DFT results

We ran MN15-L on the point defect Se_Al in ZnAl2O4 spinel (site fraction 1/16) and found that its net μ_spin per cell is 1 μ_B and its maximum site-projected spin moment is 0.509 μ_B. We ran hybrid DFT (HSE06) on Cs2Rb2KCuSb2 in No. 166 ((10-10) biaxial strain, ε = +2%) and found that its lattice constant a is 6.283 angstrom, its c lattice constant is 29.57 angstrom, its crystal density is 3.795 g cm⁻³, its mean nearest-neighbour distance is 3.304 angstrom, its minimum first-shell distance around K is 3.917 angstrom and its longest K bond length in the first coordination shell is 4.439 angstrom. When Rh2IrPt in R-3m is calculated with DFT (r2SCAN), the mean Bader charge on rhodium atoms is 0.11 e, the mean Bader charge on iridium atoms is -0.04 e and the mean Bader charge on platinum atoms is -0.18 e. When LaWN3 in R3c (at 600 K) is calculated with DFT (r2SCAN), the a-axis κ_ph within one 100 nm crystallite is 3.8 W/mK, the intragrain lattice thermal conductivity along b for a grain size of 100 nm is 3.8 W/mK and the intragrain lattice thermal conductivity along c for a grain size of 100 nm is 3.0 W/mK. When V2WO6 in P42/mnm is calculated with r2SCAN+U, the shortest W–O bond length is 1.91 angstrom and the shortest V–O bond length is 1.98 angstrom. We ran r2SCAN+rVV10 on GeS in No. 186 and found that its exfoliation energy per unit area is 16.1 meV/Å², its E_exfoliation is 84 meV per atom, its work function difference ΔΦ between the two faces of the monolayer is 0.53 eV and its overall nucleus-to-nucleus thickness of the 2D sheet is 1.34 angstrom. When Sc2ZrIn in Pmm2 is calculated with HISS, the calculated bandgap is 0.00 eV. We ran r2SCAN+rVV10 on NaRhBr4 in C2/m and found that its electron effective mass m* (in-plane) is 1.1 m_0, its DOS effective mass m_d* of the conduction band is 4.2 m_0, its effective DOS N_c (T = 300 K) is 2.1e+20 per cm³, its energy separation between the two lowest conduction bands is 0.47 eV, its hole effective mass is 1.4 m_0 and its in-plane hole mass is 1.1 m_0. When a neutral Fe vacancy in CaFeO3 in Pnma (Fe-rich) is calculated with r2SCAN+U, the formation energy without structural relaxation is 8.54 eV and the total magnetic moment change ΔM is -6 μ_B. When Ag2InAsSe4 in No. 1 is calculated with r2SCAN+rVV10, the energy above the hull (EAH) is 39 meV per atom, the energy of cohesion is 3.14 eV atom⁻¹ and the crystal density is 6.59 g cm⁻³. We ran r2SCAN + spin-orbit coupling on SrCaSn in Pnma (remark: The undoped crystal's own electrons and holes change the coefficient by 10 μV/K or more up to 10¹⁸ per cm³ at 600 K and up to 10¹⁹ at 900 K, and the second set's often at heavier doping and lower temperature too. Those values, of which some even have their sign reversed, hang on the gap, and on giving electrons and holes the same relaxation time. r2SCAN usually makes a gap too narrow. HSE06 gives these bands a gap of 0.64 eV) and found that its undoped thermopower S at 300 K with relaxation time inversely proportional to the DOS is -825 uV/K, its undoped thermopower S at 600 K with relaxation time inversely proportional to the DOS is -448 uV/K and its undoped thermopower S at 900 K with relaxation time inversely proportional to the DOS is -303 uV/K. We ran DFT (r2SCAN) on La2Ni3(001) in No. 64 (half a plane of La termination above 2 Ni) and found that its vacuum work function is 2.36 eV. We ran DFT (r2SCAN) on LaCoIr in Imma (at 10 GPa) and found that its lattice constant a is 5.116 angstrom, its unit-cell parameter b is 5.377 angstrom, its c lattice constant is 7.178 angstrom, its crystal density is 13.12 g cm⁻³, its mean nearest-neighbour distance is 2.695 angstrom and its minimum first-shell distance around Ir is 2.581 angstrom. When MgRhCu2 in No. 123 is calculated with DFT (r2SCAN), the optical dielectric constant (real part, 633 nm) is -2.9 and the ε_2 at 633 nm is 20. When CoAgTe4 in No. 10 (external pressure of 1 GPa) is calculated with PET-OMAD-S (machine-learned potential) (remark: without LO-TO splitting), the highest phonon wavenumber at q = 0 (without LO–TO splitting) is 236 1/cm. We ran r2SCAN+rVV10 on a LaGaO3(110) (Pnma)/MoSe2(0001) (P6_3/mmc) stack and found that its ideal work of separation (W_sep) is 0.36 J/m², its minimum distance across the interface d_min is 3.13 angstrom and its interfacial dipole is -0.11 eV. We ran DFT (r2SCAN) on NaCa2TcN4 in No. 31 and found that its energy separation ΔE to the next valence band is 0.00 eV. We ran DFT (r2SCAN) on β-SrNH and found that its mean onsite force constant of the strontium atoms is 104 N/m, its mean onsite force constant of the nitrogen atoms is 264 N/m and its mean onsite force constant of the hydrogen atoms is 219 N/m. When MoRu2RhAl2 in No. 99 is calculated with PET-OMat-S (machine-learned potential), the elastic tensor component C44 is 133.7 GPa, the ν_VRH is 0.301, the polycrystalline longitudinal elastic wave velocity v_l is 6.216 km/s, the polycrystalline transverse sound velocity is 3.314 km/s and the elastic-constant Debye temperature T_D is 457.7 K. When CdSe in Fm-3m is calculated with HSE12, the mean atomic volume is 22.9 Å³ per atom. As measured, CdSe (P63mc) has a volume of 28.05 Å³/atom (diffraction). We ran DFT (r2SCAN) on AcHS in No. 194 (T = 600 K) and found that its median phonon MFP for thermal transport is 15 nm, its κ-weighted median phonon speed is 2.2 km/s and its median heat-carrier lifetime is 6.9 ps. We ran DFT (r2SCAN) on the neutral point defect V_Mg (site 2 of 3) in Mg3CdZn4S8 in No. 156 (64-atom cell, chemical potentials of the pure elements) and found that its defect formation enthalpy ΔH_f is 6.25 eV. We ran hybrid DFT (HSE06) on La2InFeO6 in R-3 (remark: not the ground state) and found that its lowest zone-centre optic mode frequency (negative when imaginary) is 16.14 1/cm. When Li2InAlS4 in No. 82 is calculated with hybrid DFT (HSE06), the calculated minimum vertical gap between the valence and conduction bands is 4.08 eV.